tetragonal KInGeTe₄ [I4̄] by r2SCAN+rVV10 -> bulk modulus 15 GPa
orthorhombic CuGeO₃ by r2SCAN+rVV10 -> bulk modulus 64 GPa; vs observed: bulk modulus 40 GPa (energy-dispersive synchrotron X-ray diffraction)
cubic Na₂O [Fm3̄m], under an applied pressure of 7.5 GPa by PBE -> bulk modulus 76 GPa; vs observed: Na2O (Fm-3m) at ambient pressure: bulk modulus 55.6 GPa (synchrotron powder X-ray diffraction in a diamond anvil cell)
cubic CoBe₄Al [F4̄3m] by r2SCAN -> bulk modulus 161 GPa
tetragonal Na₂BrCl [P4/mmm] by PET-OMAD-S (machine-learned potential) -> bulk modulus 23 GPa
hexagonal ScSiB [P6₃/mmc], non-spin-polarized by r2SCAN -> bulk modulus 145 GPa
monoclinic Y₂InCu₃O₆ [C2/m] by PBEsol -> bulk modulus 128 GPa
Lu3TlB [Pm-3m] by r2SCAN -> bulk modulus 69 GPa